First-principles data

At the r2SCAN meta-GGA level, Mg$_{6}$NiSn (P4$_{2}$cm, No. 101) shows a volume per atom of 20.8 Å3/atom. At the r2SCAN meta-GGA level, SrZnTi$_{2}$N$_{4}$ (P4mm, No. 99) shows a volume per atom of 13.5 Å3/atom. According to DFT-LDA, Co$_{2}$Al$_{3}$ (P$\bar{3}$m1, No. 164) has a volume per atom of 13.0 Å3/atom. At the DFT (PBEsol) level, GeSiC$_{2}$ (P$\bar{4}$m2, No. 115) shows a volume per atom of 11.1 Å3/atom. At the r2SCAN+rVV10 level, Na1 S4 Sc3 (R-3m, No. 166) shows a volume per atom of 18.6 Å3/atom. According to r2SCAN meta-GGA, YRh$_{3}$As$_{2}$ (C2/m, No. 12) has a volume per atom of 16.7 Å3/atom. According to WC, RhPtCu$_{2}$Te$_{8}$ (C2/m, No. 12) has a volume per atom of 24.2 Å3/atom. At the PET-OMat-S (machine-learned potential) level, B2 NiGa (Pm-3m) shows a volume per atom of 12.4 Å3/atom. Experiment gives it a volume of 12.09 Å³/atom (diffraction).